Q: What does DFT (PBEsol) give for CdAs2 (No. 164)?
A: The mean atomic volume is 21.3 Å^3/atom.

Q: What does DFT (r2SCAN) give for CeCuSbH (No. 156)?
A: The mean atomic volume is 18.5 Å^3/atom.

Task: estimate the DFT (PBEsol) result for KNaAu2Se2 (No. 38).
Answer: mean atomic volume 27.2 Å^3/atom

Task: estimate the r²SCAN+rVV10 result for LiAt (No. 194).
Answer: mean atomic volume 29.2 Å^3/atom

Q: What does DFT (r2SCAN) give for TiCo4Al3 (No. 139) (under 12 GPa)?
A: The mean atomic volume is 11.1 Å^3/atom.

Task: estimate the DFT (r2SCAN) result for Ca4Pd3Au (P4/mmm).
Answer: mean atomic volume 22.1 Å^3/atom

Measurements on Mg2BN2Cl (Pbca) find a volume of 14.26 Å³/atom (diffraction).
Task: estimate the hybrid DFT (HSE06) result for Mg2BN2Cl (C2/c).
Answer: mean atomic volume 15.0 Å^3/atom

Task: estimate the DFT (r2SCAN) result for RuMo5Al2 (P-4m2).
Answer: mean atomic volume 14.9 Å^3/atom

As measured, W2MnB2 (P4/mbm) has a volume of 10.58 Å³/atom (diffraction).
Q: What does DFT (r2SCAN) give for W2MnB2 (No. 127)?
A: The mean atomic volume is 10.6 Å^3/atom.

Task: estimate the r²SCAN+rVV10 result for a substitutionally disordered alloy of CdSn0.1Ge0.9As2 (No. 122).
Answer: mean atomic volume 25.2 Å^3/atom

Task: estimate the DFT (r2SCAN) result for Ti2SbS (No. 160).
Answer: mean atomic volume 17.8 Å^3/atom

Task: estimate the r²SCAN0 result for BaCa23Zr4O32 (No. 65).
Answer: mean atomic volume 14.6 Å^3/atom

Q: What does MACE-MPA-0 (machine-learned potential) give for K2LiBi (No. 63)?
A: The mean atomic volume is 37.9 Å^3/atom.

Q: What does hybrid DFT (HSE06) give for Ag2ZnSnS4 (No. 82)?
A: The mean atomic volume is 23.3 Å^3/atom.

Task: estimate the DFT (r2SCAN) result for TiBe3Cd4Sn8P16 (I-4).
Answer: mean atomic volume 23.2 Å^3/atom

Q: What does DFT (r2SCAN) give for Gd3As2Te (No. 164)?
A: The mean atomic volume is 27.0 Å^3/atom.

Task: estimate the DFT (PBEsol) result for LaAmI6 (No. 147) (superlattice period 2 + 2).
Answer: mean atomic volume 37.1 Å^3/atom

Task: estimate the hybrid DFT (HSE06) result for ZnGa2O4 spinel.
Answer: mean atomic volume 10.4 Å^3/atom

Task: estimate the OFR2 result for YC (No. 166).
Answer: mean atomic volume 16.4 Å^3/atom

Q: What does r²SCAN+U give for Na2CuFeO4 (P2/m)?
A: The mean atomic volume is 10.3 Å^3/atom.

Q: What does DFT (r2SCAN) give for Pd9InSn2 (P4/mmm)?
A: The mean atomic volume is 16.0 Å^3/atom.

Q: What does DFT (r2SCAN) give for Ba2SrCaO4 (No. 10)?
A: The mean atomic volume is 18.3 Å^3/atom.

Q: What does PET-OMat-S+D3(BJ) (machine-learned potential) give for CH3Cl (Cmc21) (at 3 GPa)?
A: The mean atomic volume is 9.7 Å^3/atom.

Task: estimate the HSE03 result for KCu4S3 (P4/mmm) (-2% biaxial strain in the (001) plane).
Answer: mean atomic volume 17.4 Å^3/atom